Simulation summary

Crystal & Space group & Case & Theory & Energy above the Pourbaix hull at pH = 7 and E = 1.23 V [eV atom⁻¹] & Mole fraction of constituent elements other than O and H leached or evolved as gas at 1.23 V, pH 7 [%] \\
\hline
Li2CaLuMgAlN4 & P21/c & pH: 7 & a Pourbaix diagram (r2SCAN, with tabulated energies of ions and oxides) & 3.30 & 90 \\